{"formula": "GaCu5", "sg": "R32", "xc": "DFT (r2SCAN)", "ΔEf [eV per atom]": -0.07}
{"formula": "BaMgGa3", "sg": "I-4m2", "xc": "PET-MAD-S 1.6 (machine-learned potential)", "K0 [GPa]": 43}
{"formula": "AlRhCoY2", "sg": "Imm2", "xc": "DFT (r2SCAN)", "remark": "The state that began with all its spins parallel has lost its moments, and lies 25 meV per spin above this order in r2SCAN, which is far less than parallel spins do in the model. So its spins don't follow the model, and none of these values can be relied on", "ΘCW [K]": -259}
{"formula": "ZnMgSc3", "sg": "Cmcm", "xc": "DFT (r2SCAN)", "ΔEf [eV per atom]": -0.14}
{"formula": "LiSr3SbO6", "sg": "R-3c", "xc": "hybrid DFT (HSE06)", "calculated Eg [eV]": 5.06}
{"formula": "monoclinic Gd2O3", "sg": "C2/m", "xc": "hybrid DFT (HSE06)", "calculated Eg^dir [eV]": 5.51, "calculated fundamental gap including spin–orbit effects [eV]": 5.31, "experiment": "optical gap 5.1 eV (roughly, at an unstated temperature, by electron energy-loss spectroscopy, on a thinned polycrystal)"}
{"formula": "TaIr0.75Co2.25", "sg": "Pm-3m", "case": "random mixed crystal", "xc": "DFT (r2SCAN)", "enthalpy of mixing [meV/atom]": 11.8, "alloy interaction parameter [eV per shared site]": 0.084, "net spin magnetization [Bohr magnetons per atom]": 0.44, "calculated density [g/cm^3]": 14.85, "volume expansion relative to Vegard's rule [%]": 2.0}
{"formula": "Sc7Rh2Te2", "sg": "Imm2", "xc": "DFT (r2SCAN)", "unscreened Drude plasma energy [eV]": 1.51, "minimum principal-axis bare plasma energy ħω_p,min [eV]": 0.97, "lowest volume plasmon energy Ep [eV]": 14.73, "solar absorptivity of the opaque material [%]": 51, "daylight transmission at 10 nm thickness [%]": 40, "width of the energy range where the principal components of Re ε differ in sign [eV]": 0.00}
{"formula": "LiSi2N3", "sg": "Cmc21", "case": "vacant Si site (VSi)", "xc": "r2SCAN with HSE06 band edges", "number of unpaired spins in charge state -3": 1, "number of unpaired spins in charge state -4": 0.00}
{"formula": "Sr0.333Ca2.667SiO", "sg": "Pnma", "case": "random alloy", "xc": "hybrid DFT (HSE06)", "remark": "The cell didn't keep the structure that is given, since the atoms of one kind of site moved 0.18 Å together, so its values are those of a distorted form", "calculated fundamental gap including spin–orbit effects [eV]": 0.56}
{"formula": "HgH2SeBr2", "sg": "Cmc21", "xc": "r2SCAN+rVV10 shifted to the HSE06 gap", "long-wavelength index of refraction": 2.15, "high-frequency dielectric constant ε∞": 4.62, "n(589 nm)": 2.26, "zero-frequency electronic birefringence Δn(0)": 0.147, "birefringence at 589 nm": 0.157, "Abbe number (νd)": 12}
{"formula": "W2NbS3Te2Se", "sg": "Cm", "xc": "rVV10", "D(E) averaged from about 0.2 eV below to about 0.2 eV above EF [states/eV per atom]": 0.403}